With a learned potential, quasi-harmonic to first order, at constant pressure, on a structure that the potential relaxed and DFT didn't, we obtain for B2 C4 La1 (#65) a constant-pressure heat capacity at 300 K from a machine-learning potential of 86.8 J/(mol K).
With PET-OMAD-S (machine-learned potential), we obtain for AlB2-type TaB2 (#191) an absolute entropy at 298.15 K of 48.66 J/(mol K). Measurements on it find a standard entropy of 46 J/(mol K) (hexagonal, 298 K).
Calculations on alpha′-Ag3In (#221) (at 2.5 gigapascals) with DFT (PBEsol) yield a lowest ω_opt(Γ) (< 0 if imaginary) of 103.9 cm^-1, an average linear thermal expansion coefficient at 300 K of 17.24 ×10⁻⁶ K⁻¹, a Grüneisen coefficient at a temperature of 300 K of 2.596, a CP(T = 300 K) of 102.16 J/(mol K) and an absolute entropy at 298.15 K of 173.16 J/(mol K). As measured, Ag3In (alloy, P63/mmc) at ambient pressure has a linear thermal expansion coefficient of 18.63 10⁻⁶/K (343 to 523 K, thermomechanical analysis).
With PET-OMAD-S (machine-learned potential), we obtain for Ta1 W2 (#139) a lowest ω_opt(Γ) (< 0 if imaginary) of 153.8 cm^-1, an average linear thermal expansion coefficient at 300 K of 5.295 ×10⁻⁶ K⁻¹, a Grüneisen coefficient at a temperature of 300 K of 1.636, a CP(T = 300 K) of 72.12 J/(mol K) and an absolute entropy at 298.15 K of 103.77 J/(mol K).
Calculations on PbGeF8 (C2/m) with r²SCAN+rVV10, harmonic, at constant volume yield a harmonic vibrational heat capacity at 298 K calculated with r2SCAN of 203 J/(mol K).
With PBEsol, harmonic, we obtain for As1 Ba1 Rb1 (#216) (element: Ba) an upper bound over lower bound of the lowest phononic bandgap from DFT-PBEsol (taken as 1 without a gap) of 1, a PBEsol zero-point energy of 15.4 meV atom⁻¹, a vibrational entropy at 298 K (PBEsol) of 150.0 J/(mol K), a vibrational heat capacity at 298 K from PBEsol harmonic phonon calculations of 73.8 J/(mol K), a normalized first moment of the Ba partial phonon DOS (PBEsol) of 67 cm^-1 and a Ba RMS thermal displacement per Cartesian direction at 298 K from PBEsol of 0.138 Å.
Calculations on P1 Pb3 Zr5 (#193) with PBEsol, quasi-harmonic to first order, at constant pressure, with the electrons' part, if any yield an isobaric heat capacity Cp at 300 K (PBEsol) of 219.6 J/(mol K).
Calculations on ZrV2O7 (R-3) with r²SCAN, harmonic, at constant volume yield a harmonic vibrational heat capacity at 298 K calculated with r2SCAN of 183 J/(mol K).
With DFT (PBEsol), we obtain for Al (at 12 gigapascals) an average linear thermal expansion coefficient at 300 K of 10.89 ×10⁻⁶ K⁻¹, a Grüneisen coefficient at a temperature of 300 K of 1.727, a CP(T = 300 K) of 22.29 J/(mol K) and an absolute entropy at 298.15 K of 22.01 J/(mol K). In experiments on Al (Fm-3m) at ambient pressure, the Grüneisen parameter is 2.17 (293 K, from expansion) and the standard entropy is 28.3 J/(mol K) (298.15 K). In experiments on Al (fcc, Fm-3m) at ambient pressure, the linear thermal expansion coefficient is 23.6 10⁻⁶/K and the heat capacity is 24.8 J/(mol K).
With PBEsol, harmonic, we obtain for Cr1 I2 (#148) an upper bound over lower bound of the lowest phononic bandgap from DFT-PBEsol (taken as 1 without a gap) of 1.37, a PBEsol zero-point energy of 18.5 meV atom⁻¹, a vibrational entropy at 298 K (PBEsol) of 141.6 J/(mol K) and a vibrational heat capacity at 298 K from PBEsol harmonic phonon calculations of 73.2 J/(mol K). When Cr1 I2 (Cmcm) is measured, the heat capacity is 73.7 J/(mol K) (298.15 K). When Cr1 I2 (monoclinic, C2/m) is measured, the standard entropy is 155 J/(mol K).
With r²SCAN, harmonic, we obtain for NaCa3SbO6 (R-3c) (element: Sb) a first phonon band gap edge ratio from r2SCAN (upper/lower, 1 when there is no gap) of 1.06, a vibrational zero-point energy at the r²SCAN level of 59.9 meV atom⁻¹, a S_vib(298 K, r2SCAN) of 222 J/(mol K), a Sb phonon band center from r2SCAN of 249 cm^-1, a ⟨F⟩_Sb (r²SCAN) of 633 N/m and a 1D u_rms(Sb) at 0 K (r2SCAN) of 0.0287 Å.
Calculations on Ba(OH)2·H2O (#6) with PBEsol, quasi-harmonic to first order, at constant pressure, with the electrons' part, if any yield an isobaric heat capacity Cp at 300 K (PBEsol) of 109.6 J/(mol K).
With PET-OMat, harmonic (on a structure that the potential relaxed and DFT didn't), we obtain for Gd2 O4 Se1 U1 (#166) an upper-to-lower edge frequency ratio of the lowest phonon band gap (machine-learning potential, 1 if no gap) of 1.22, a vibrational zero-point energy calculated with a machine learning force field of 44.9 meV atom⁻¹, a vibrational entropy at 298 K from a machine-learning potential of 218.4 J/(mol K) and a lattice specific heat Cv at 298 K (harmonic phonons, ML potential) of 174.4 J/(mol K).
Calculations on Li3PrSb2 (P-3m1) with PBEsol, harmonic yield a vibrational entropy at 298 K (PBEsol) of 190.8 J/(mol K), a PBEsol frequency of the softest cell-doubling mode (negative values denote imaginary modes) of 43 cm^-1, a highest Γ-point phonon frequency without LO-TO splitting (PBEsol) of 389 cm^-1, a centroid of the PBEsol phonon density of states of 202 cm^-1, a PBEsol zero-point energy of 37.5 meV atom⁻¹ and an upper bound over lower bound of the lowest phononic bandgap from DFT-PBEsol (taken as 1 without a gap) of 1.39.
Calculations on half-Heusler HfNiSn with DFT (PBEsol) yield a lowest ω_opt(Γ) (< 0 if imaginary) of 173.0 cm^-1, an average linear thermal expansion coefficient at 300 K of 7.875 ×10⁻⁶ K⁻¹, a Grüneisen coefficient at a temperature of 300 K of 1.558, a CP(T = 300 K) of 71.46 J/(mol K) and an absolute entropy at 298.15 K of 99.30 J/(mol K).
Calculations on Cd2 Mg1 Se3 (#156) with PET-OMAD-S (machine-learned potential) yield a lowest ω_opt(Γ) (< 0 if imaginary) of 29.63 cm^-1, an average linear thermal expansion coefficient at 300 K of 3.973 ×10⁻⁶ K⁻¹, a Grüneisen coefficient at a temperature of 300 K of 0.409, a CP(T = 300 K) of 142.80 J/(mol K) and an absolute entropy at 298.15 K of 243.18 J/(mol K).
With r²SCAN, harmonic, at constant volume, we obtain for Cu3 K1 S2 (#164) (element: K) a harmonic vibrational heat capacity at 298 K calculated with r2SCAN of 138.0 J/(mol K).
With PET-OMAD-S (machine-learned potential), we obtain for antiperovskite Ca3NBi (#221) a lowest ω_opt(Γ) (< 0 if imaginary) of 100.4 cm^-1, an average linear thermal expansion coefficient at 300 K of 15.37 ×10⁻⁶ K⁻¹, a Grüneisen coefficient at a temperature of 300 K of 1.591, a CP(T = 300 K) of 116.65 J/(mol K) and an absolute entropy at 298.15 K of 161.00 J/(mol K).
Calculations on defect chalcopyrite ZnGa2S4 with PET-OMAD-S (machine-learned potential) yield a lowest ω_opt(Γ) (< 0 if imaginary) of 105.0 cm^-1, an average linear thermal expansion coefficient at 300 K of 7.339 ×10⁻⁶ K⁻¹, a Grüneisen coefficient at a temperature of 300 K of 0.562, a CP(T = 300 K) of 156.80 J/(mol K) and an absolute entropy at 298.15 K of 200.55 J/(mol K). Experimentally, ZnGa2S4 (phase not stated) has a heat capacity of 164.6 J/(mol K) (300 K, smoothed values).
Calculations on Ca2 Sb1 (#139) with PET-OMAD-S (machine-learned potential) yield a lowest ω_opt(Γ) (< 0 if imaginary) of 71.30 cm^-1, an average linear thermal expansion coefficient at 300 K of 16.54 ×10⁻⁶ K⁻¹, a basal-plane linear expansion coefficient α⊥ at 300 K of 21.77 ×10⁻⁶ K⁻¹, an αc at 300 K of 6.077 ×10⁻⁶ K⁻¹, a Grüneisen coefficient at a temperature of 300 K of 1.333 and a CP(T = 300 K) of 73.65 J/(mol K).
Calculations on C1 Cd2 F2 N2 (#10) with PBEsol, quasi-harmonic to first order, at constant pressure yield an isobaric heat capacity Cp at 300 K (PBEsol) of 137.9 J/(mol K).
With DFT (PBE), we obtain for face-centered cubic Pb an average linear thermal expansion coefficient at 300 K of 26.46 ×10⁻⁶ K⁻¹, a Grüneisen coefficient at a temperature of 300 K of 2.442, a CP(T = 300 K) of 26.66 J/(mol K) and an absolute entropy at 298.15 K of 64.33 J/(mol K). In the lab, Pb (Fm-3m) shows a linear thermal expansion coefficient of 29.5 10⁻⁶/K (293 to 373 K), a Grüneisen parameter of 2.73 (298 K, from thermal expansion data), a heat capacity of 26.5 J/(mol K) (fcc, 298 K) and a standard entropy of 64.81 J/(mol K) (298.15 K).
Calculations on half-Heusler TaRuSb (element: Sb) with PBEsol, harmonic, at constant volume yield a vibrational heat capacity at 298 K from PBEsol harmonic phonon calculations of 70.5 J/(mol K).
Calculations on V (#229) with DFT (PBEsol) yield an average linear thermal expansion coefficient at 300 K of 8.124 ×10⁻⁶ K⁻¹, a Grüneisen coefficient at a temperature of 300 K of 1.538, a CP(T = 300 K) of 24.59 J/(mol K) and an absolute entropy at 298.15 K of 30.01 J/(mol K). As measured, it has a linear thermal expansion coefficient of 8 10⁻⁶/K (at STP), a Grüneisen parameter of 1.29, a heat capacity of 24.5 J/(mol K) (273 to 373 K, mean over range) and a standard entropy of 28.9 J/(mol K) (298.15 K, evaluated compilation).
Calculations on Cd2 Cs1 Li3 Se4 (#119) with PBEsol, harmonic yield a PBEsol zero-point energy of 30.0 meV atom⁻¹ and a vibrational entropy at 298 K (PBEsol) of 379 J/(mol K).
With DFT (PBEsol), we obtain for As1 Na1 Sn1 (#186) an absolute entropy at 298.15 K of 126.75 J/(mol K).
With DFT (PBEsol), we obtain for chalcopyrite CuInSe2 (#122) a lowest ω_opt(Γ) (< 0 if imaginary) of 55.03 cm^-1, an average linear thermal expansion coefficient at 300 K of 6.676 ×10⁻⁶ K⁻¹, a Grüneisen coefficient at a temperature of 300 K of 0.763, a CP(T = 300 K) of 95.96 J/(mol K) and an absolute entropy at 298.15 K of 158.72 J/(mol K). When it is measured, the linear thermal expansion coefficient is 6.6 10⁻⁶/K and the standard entropy is 163 J/(mol K) (298 K, EMF).
With PBEsol with the coupling to phonons, we obtain for B2 ScPt a γ of 5.40 mJ/(mol K²). In the lab, ScPt (Pm-3m) shows a Sommerfeld coefficient of 2.64 mJ/(mol K²) (CsCl type).
Calculations on Nb1 Sn1 Ta1 (#63) (element: Sn) with a learned potential, harmonic, at constant volume, on a structure that the potential relaxed and DFT didn't yield a lattice specific heat Cv at 298 K (harmonic phonons, ML potential) of 71.4 J/(mol K).
Calculations on Al3 C4 Hf1 Sc1 (#186) with PBEsol, harmonic yield an upper bound over lower bound of the lowest phononic bandgap from DFT-PBEsol (taken as 1 without a gap) of 1.01, a PBEsol zero-point energy of 77.3 meV atom⁻¹ and a vibrational entropy at 298 K (PBEsol) of 146.7 J/(mol K).
Calculations on Li3PS4 (P-43m) with a learned potential, harmonic, at constant volume, on a structure that the potential relaxed and DFT didn't yield a lattice specific heat Cv at 298 K (harmonic phonons, ML potential) of 164.8 J/(mol K).
With PBEsol, harmonic, we obtain for Cr1 F6 Li1 Rb2 (#225) an upper bound over lower bound of the lowest phononic bandgap from DFT-PBEsol (taken as 1 without a gap) of 1.07, a PBEsol zero-point energy of 43.9 meV atom⁻¹, a vibrational entropy at 298 K (PBEsol) of 279 J/(mol K) and a vibrational heat capacity at 298 K from PBEsol harmonic phonon calculations of 219 J/(mol K).